First-principles data

formula	symmetry	case	theory	remark	result	experiment
Ni2ErB2 (11-1) surface	C2/c	outermost layer Er, subsurface Ni	r2SCAN	-	perpendicular relaxation of the outermost erbium atoms away from the slab's central plane -0.15 angstrom	-
TlAcSe2	R-3m	-	MACE-MPA-0 (machine-learned potential)	-	E_f -1.5 eV atom⁻¹	-
zinc-blende GaSb	F-43m	-	r2SCAN+SOC	The undoped crystal's own electrons and holes change the coefficient by 10 μV/K or more up to 10¹⁸ per cm³ at 600 K and up to 10¹⁹ at 900 K, and the second set's often at heavier doping and lower temperature too. Those values, of which some even have their sign reversed, hang on the gap, and on giving electrons and holes the same relaxation time. r2SCAN usually makes a gap too narrow. HSE06 gives these bands a gap of 0.66 eV	undoped Seebeck coefficient α at 300 K (scattering rate ∝ DOS) -471 μV K⁻¹; undoped Seebeck coefficient α at 600 K (scattering rate ∝ DOS) -251 μV K⁻¹; undoped Seebeck coefficient α at 900 K (scattering rate ∝ DOS) -182 μV K⁻¹	-
Mn2ZnF6	P4_2/mnm	-	r2SCAN+U and HSE06	-	ε_s 7	-
amorphous Si:H (82 at.% Si and 18 at.% H, density 2.229 g/cm³)	-	-	r2SCAN+rVV10	a learned potential made the glass	electronic dielectric constant 14.4; static dielectric constant ε_0 15.8	-
indium nitride (InN)	-	-	PBEsol	-	volume 15 Å^3/atom	volume = 15.39 Å³/atom (diffraction)
Cr3Si/Si (110) contact, with Zn segregation	-	-	r2SCAN with HSE06 band edges	this method failed its lab check	n-type SBH 0.45 eV; p-type SBH 0.66 eV	-
GaTi3 (111) surface	Pm-3m	11.5-Å-thick slab	HSE06	-	D(E) averaged from about 0.2 eV below to about 0.2 eV above E_F 0.916 states/eV per atom	-